Lu has an electron affinity of 0.24 eV.

The electron affinity of the Dy atom is 0.015 eV.

What is the electron affinity of Tl? It is 0.32 eV.

Nb has an electron affinity of 0.92 eV.

Pd has an electron affinity of 0.56 eV.

The electron affinity of Al is 0.43 eV.